## ordered Ta2Ge0.5Si0.5 (I422, #97)
PET-OMat-S (machine-learned potential) results
softest optical mode frequency at q = 0 (negative if unstable): 96.65 cm^-1

## CaTi(BO3)2 (R-3, #148)
a hybrid's calculation of manganese's light (HSE06 ΔSCF on r²SCAN+U's structure, scaled to measurement) results
Mn²⁺ emission energy: 2.298 eV

## Li6MgCl8 Suzuki phase
r2SCAN results
Li-projected mean phonon frequency: 233 cm^-1
Mg-projected mean phonon frequency: 252 cm^-1
Cl-projected mean phonon frequency: 157 cm^-1

## zinc-blende AgI, electrons
r²SCAN + spin-orbit coupling results
(S²σ/τ)_max at room temperature: 1.8 ×10¹⁰ W/(m K² s)
(S²σ/τ)_max at T = 600 K: 4.9 ×10¹⁰ W/(m K² s)
(S²σ/τ)_max at T = 900 K: 8.8 ×10¹⁰ W/(m K² s)

## K3Tl5Br8 (R-3m, #166)
r²SCAN+rVV10 results
u_rms,∥c(K, 298 K): 0.183 Å
rms thermal displacement of K atoms normal to the c axis at 298 K: 0.177 Å
u_rms,∥c(Tl, 298 K): 0.185 Å
rms thermal displacement of Tl atoms normal to the c axis at 298 K: 0.191 Å
u_rms,∥c(Br, 298 K): 0.187 Å
rms thermal displacement of Br atoms normal to the c axis at 298 K: 0.188 Å

## TeSe3O9 (Cc, #9), holes
HSE06 + spin-orbit coupling results
remark: The holes are so heavy that they may hop rather than move in bands, which the calculation assumes
thermoelectric power at 600 K and a carrier density of 1e+18 cm⁻³: 787 uV/K
thermoelectric power at 600 K and a carrier density of 1e+19 cm⁻³: 588 uV/K
thermoelectric power at 600 K and a carrier density of 1e+20 cm⁻³: 389 uV/K
thermoelectric power at 600 K and a carrier density of 1e+21 cm⁻³: 186 uV/K

## delafossite LaCuO2, (11-20) biaxial strain, ε = +1.5%
vdW-DF results
CBM effective mass: 0.79 mₑ

## Cs2LiNiBr6 (P-3m1, #164)
r2SCAN results
Curie temperature: 121 K
mean-field estimate of the ordering temperature: 250 K
θCW: 250 K
bandwidth of the spin-wave dispersion: 195 meV

## Ta2MoPd (P4/mmm, #123)
HSE06 results
softest optical mode frequency at q = 0 (negative if unstable): 104.3 cm^-1

## Y2PtCu (P2_1/m, #11)
r2SCAN results
4d orbital population per Y atom (occupied states): 2.1
DOS-weighted average of E − EF over occupied Y 4d states: -2.32 eV
5d orbital population per Pt atom (occupied states): 9.0
DOS-weighted average of E − EF over occupied Pt 5d states: -3.68 eV
3d orbital population per Cu atom (occupied states): 9.7
DOS-weighted average of E − EF over occupied Cu 3d states: -3.21 eV

## columbite-type MnTa2O6, for T = 300 K
r²SCAN+U results
frequency at 50% cumulative lattice thermal conductivity for 100 nm grains: 72 cm^-1
frequency at 90% cumulative lattice thermal conductivity for 100 nm grains: 269 cm^-1

## LaAgCu (C2/m, #12), (110) face, thickness t = 7.7 Å
PBEsol results
work function: 2.5 eV

## Mn8B3C (P422, #89)
MACE-MPA-0 (machine-learned potential) results
atomic volume: 9 Å³/atom

## MnAu6Zn (I4mm, #107)
r2SCAN results
calculated bandgap: 0.0 eV

## Zn7Al (I4/mmm, #139), (100) face, thickness t = 7.7 Å
r2SCAN results
work function: 4.5 eV

## Sb(0001) on CaZrO3(001) (orthorhombic perovskite structure)
r²SCAN+rVV10 with HSE06 band edges results
ΦBn: 2.81 eV

## Cs2InH5 (P4/mmm), +2% uniaxial strain along [110], other dimensions held
DSH results
calculated direct band gap: 4.159 eV

## Ir5Co (P-62m), (10-10) surface, 8.1 Å film
r2SCAN results
remark: not the ground state
near-Fermi-level density of states (DOS, window half-width ≈ 0.2 eV): 1.213 states/eV per atom
spin polarization around the Fermi energy: -16.17 %
largest atomic spin magnetic moment: 1.890 μB

## Zr5Ti4 (P6/mmm, #191)
r2SCAN results
shear modulus: 47 GPa
Young's modulus: 121 GPa

## Y3Zn2Al (P-3m1), (11-20) surface
r²SCAN+rVV10 results
work function: 3.7 eV

## In2Al4P5Sb (P3m1, #156)
r2SCAN results
remark: without LO-TO splitting
maximum zone-center phonon frequency (no LO-TO splitting): 463 cm^-1

## CuNbO3F (P-1, #2), Cu 2p core level, reference: copper, in space group 225
r2SCAN results
remark: Divalent Cu's line probably comes out about 2 eV too low, so even the shift's sign may be wrong
ΔBE (initial-state contribution): -0.88 eV

## Ti3Mn2Ag (P4/mmm)
r2SCAN results
calculated bandgap: 0.0 eV

## NaSrP (P-62m, #189), holes
r²SCAN + spin-orbit coupling results
thermoelectric power at 600 K and a carrier density of 1e+18 cm⁻³: 589 uV/K
thermoelectric power at 600 K and a carrier density of 1e+19 cm⁻³: 394 uV/K
thermoelectric power at 600 K and a carrier density of 1e+20 cm⁻³: 221 uV/K
thermoelectric power at 600 K and a carrier density of 1e+21 cm⁻³: 143 uV/K